CaAtF (space group P4/nmm, tetragonal) by r2SCAN+rVV10 shifted to the HSE06 gap -> refractive index extrapolated to infinite wavelength 2.06, ε_inf 4.24, index of refraction at 589 nm 2.14, birefringence in the long-wavelength limit 0.124, birefringence at 589 nm 0.150, Abbe value 19
Ag2CdO4 (space group I41/amd, tetragonal) by r2SCANh -> net spin moment 0.00 μB/atom
CaCuP2O7 (space group P-1) by r2SCAN+U -> mean atoms-in-molecules (AIM) charge on Ca 1.67 e, mean atoms-in-molecules (AIM) charge on Cu 1.36 e, mean atoms-in-molecules (AIM) charge on P 3.88 e, mean atoms-in-molecules (AIM) charge on O -1.54 e
Mn5Ge (space group P-3m1, trigonal) by PET-OMat-S (machine-learned potential) -> enthalpy of formation -0.05 eV/atom
LiAlS2 (space group I-42d) by GGA-PBEsol -> orientationally averaged effective hole mass (harmonic average) 0.702 m0, shear modulus (VRH average) 20.64 GPa, modulus of elasticity (Hill average) 54.15 GPa, single-crystal elastic constant C11 68.35 GPa, single-crystal elastic constant C12 31.59 GPa
HgSbP (space group C2, monoclinic) by r2SCAN+rVV10 -> density ρ 7.47 g cm⁻³, E_coh 2.28 eV/atom, DOS at the Fermi level 0.05 per eV per atom
GaCr3HfSe8 (space group R3m, rhombohedral) by r²SCAN -> √⟨u²⟩ per Cartesian component for Ga at 298 K 0.089 Å, √⟨u²⟩ per Cartesian component for Cr at 298 K 0.086 Å, √⟨u²⟩ per Cartesian component for Hf at 298 K 0.094 Å, √⟨u²⟩ per Cartesian component for Se at 298 K 0.089 Å
rhombohedral MgAl2Se4(0001)/orthorhombic AlInN2(110) [wurtzite (10-10)] interface by r2SCAN+rVV10 with HSE06 band edges -> valence band discontinuity ΔEv (positive if higher in the film) 0.31 eV, conduction band discontinuity ΔEc (positive if higher in the film) -0.25 eV
Ca3Pd2Zn2P4 (space group P-3m1, trigonal) by r²SCAN -> plasma energy 3.78 eV, RMS Fermi velocity 5.91 ×10⁵ m/s, λ × ρ0 27.3 ×10⁻¹⁶ Ω m², smallest intraband plasma frequency 0.35 eV, ħω_p (max) 4.63 eV, ρ × λ (best axis) 18.4 ×10⁻¹⁶ Ω m²
TaW4Mo5 (space group P4/mmm) by r²SCAN -> bulk modulus 285 GPa
BaPdPtBi2 (space group P21/m) by r2SCAN+rVV10 -> unscreened Drude plasma frequency ħω_p 3.83 eV, minimum unscreened plasma energy over polarizations 2.53 eV, energy of the lowest-lying plasmon 10.84 eV, plasmonic quality factor −ε1/ε2 at 633 nm 0.29, opaque-surface solar absorptance α_sol 45 %, fraction of daylight transmitted by a 10-nm-thick film 46 %
orthorhombic BaCO3 (space group Pnma, orthorhombic), temperature: 300 by HSE -> HSE06 κph(300 K) along the crystallographic c axis from the Peierls–Boltzmann equation 2.10 W m⁻¹ K⁻¹; vs observed: thermal conductivity 2.3 W/(m K) (polycrystal, 99% dense, 308 K, steady state)
MgZn3O4 (space group Cmmm, orthorhombic), -2.4% uniaxial strain parallel to [100] by GGA-PBEsol -> softest optical mode frequency at q = 0 (negative if unstable) 136.8 cm^-1, average κL at 300 K 9.172 W m⁻¹ K⁻¹, average lattice thermal conductivity of the isotopically pure crystal at 300 K 9.276 W m⁻¹ K⁻¹
LaAgGa2Al4 (space group P4/mmm, tetragonal) by r²SCAN -> transition temperature Tc calculated with μ* set to 0.10 0.41 K, transition temperature Tc calculated with μ* set to 0.16 0.00 K
Ta4AlC3 MAX phase by r²SCAN -> pressure coefficient dω/dp of the highest optical phonon 3.1 cm-1/GPa, γi of the highest-frequency mode 1.13, smallest Gruneisen parameter of phonon modes at 50 cm-1 and above 0.89, bulk modulus (K) 247 GPa; vs observed: bulk modulus 261 GPa (high-pressure X-ray diffraction)
RhCu (space group R-3m, rhombohedral) by r²SCAN -> 4d orbital population per Rh atom (occupied states) 8.3, DOS-weighted average of E − EF over occupied Rh 4d states -2.73 eV, 3d orbital population per Cu atom (occupied states) 9.7, DOS-weighted average of E − EF over occupied Cu 3d states -2.66 eV
Ca2RhCuIn (space group Imm2) by r²SCAN -> PDOS(EF) of calcium 3d orbitals per eV per atom of Ca 0.31, PDOS(EF) of rhodium 4d orbitals per eV per atom of Rh 0.55, PDOS(EF) of copper 3d orbitals per eV per atom of Cu 0.096, PDOS(EF) of indium 5s orbitals per eV per atom of In 0.043, PDOS(EF) of indium 5p orbitals per eV per atom of In 0.94
CaLa2MgFe (space group P4/mmm, tetragonal) by r²SCAN -> 5d orbital population per La atom (occupied states) 2.7, DOS-weighted average of E − EF over occupied La 5d states -1.39 eV, 4f orbital population per La atom (occupied states) 0.2, DOS-weighted average of E − EF over occupied La 4f states -1.02 eV, 3d orbital population per Fe atom (occupied states) 7.0, DOS-weighted average of E − EF over occupied Fe 3d states -1.80 eV
Y2Cu2Ag (space group Cmmm, orthorhombic) by r2SCAN+rVV10 -> enthalpy of formation -0.26 eV/atom
CrRh5Ir2 (space group I4/mmm) by r²SCAN -> modulus of rigidity (G) 171 GPa, modulus of elasticity in tension 424 GPa, negative ratio of transverse to axial strain 0.24, density ρ 14.3 g cm⁻³, K 273 GPa, universal elastic anisotropy (AU) 0.28
cubic Hf3N4 (space group I-43d, cubic) by r²SCAN -> specific heat (300 K) 0.228 J/(g K)
Y2RhPd(110) (space group Fm-3m, cubic), slab thickness = 4.8 Å by PBEsol+DMFT -> max. long-lived d moment (PM state) 0.000 μB, largest equal-time local magnetic moment of any d shell 1.158 μB, quasiparticle mass enhancement factor m*/mb 1.014
In2Al5Sb6As (space group R3m), -1.5% biaxial strain in the (0001) plane by GGA-PBEsol -> average volume per atom 29.2 Å³ per atom
ZnIn2Te3Se (space group P1, triclinic), F substituting for Te, under growth conditions most conducive to the defect, on the 1a site at (0.64, 0.14, 0.26) by r2SCAN+rVV10 with HSE06 band edges -> ΔEf(q = +1) with the Fermi energy at the VBM 0.57 eV, ΔEf(q = -1) with the Fermi energy at the VBM 2.28 eV, ΔEf(q = -2) with the Fermi energy at the VBM 4.39 eV, ΔEf(q = -3) with the Fermi energy at the VBM 6.49 eV
Ti3Ir2NiAl3 (space group P-62m, hexagonal) by optB88-vdW -> softest optical mode frequency at q = 0 (negative if unstable) 98.64 cm^-1
La2BiSe (space group R-3m) by r2SCAN+rVV10 -> DOS-weighted average of E − EF over occupied Bi 6p states -2.25 eV, 4p orbital population per Se atom (occupied states) 4.5, DOS-weighted average of E − EF over occupied Se 4p states -4.34 eV
a-Ge32Sb20Se28S20 (at.%) by r2SCAN with HSE06's shift (remark: a learned potential made the glass; this method failed a lab check: Tauc gap, between like materials) -> theoretical Tauc gap energy ET 0.939 eV
BaTa2O6 (space group Pmma, orthorhombic) by r²SCAN -> average volume per atom 14.1 Å³ per atom
Na4WO2N2 (space group P-1, triclinic) by r²SCAN -> electric field gradient (EFG) Vzz at tungsten nuclei 9.89 ×10²¹ V/m², W quadrupolar asymmetry parameter ηQ 0.44
RuCoAg2Al6 (space group P3m1, trigonal), biaxial ε∥ = -1.2%, (10-10) plane by OFR2 -> mean density of states in a window of roughly ±0.2 eV centred on EF 0.352 states/eV per atom
Co2NiGe (space group P4/mmm) by GGA-PBEsol (remark: doubtful: it relaxed to a cell whose proportions differ from the given one's by over 8%) -> net spin moment 0.48 μB/atom
La2NiAl6Si4 (space group R-3m) by r²SCAN -> elastic constant C11 166 GPa, elastic constant C12 46.5 GPa, elastic constant C13 48.3 GPa, elastic constant C33 157 GPa, elastic constant C44 47.7 GPa, elastic constant C14 12.7 GPa